HSE06+BSE predicts that yttrium aluminum nitride (YAlN₂) (space group P3m1) (under biaxial strain of -1.5% in the (101̄0) plane, other dimensions fixed) has a BSE refractive index at 589 nm of 2.569.

HSE06+BSE predicts that YS2 (space group C2/m) (on the lattice of LuS2) has a BSE refractive index at 589 nm of 2.820.

G0W0+BSE predicts that alpha-SrSiO₃ (space group C2/c) (ε_biax = +2.4% in the (001) plane) has a BSE refractive index at 589 nm of 1.674. Experimentally, unstrained SrSiO3 (C2/c) has a refractive index of 1.637 (at 589 nm, greatest principal value).

HSE06+BSE predicts that β-PbO (space group Pbcm) (P = 0.5 GPa) has a BSE refractive index at 589 nm of 2.877. In the lab, PbO (Pbcm) at ambient pressure shows a refractive index of 2.61 (mineral optics).

HSE06+BSE gives LaBiAl2O6 (space group R3) (+2% biaxial strain in the (0001) plane) a BSE refractive index at 589 nm of 2.385.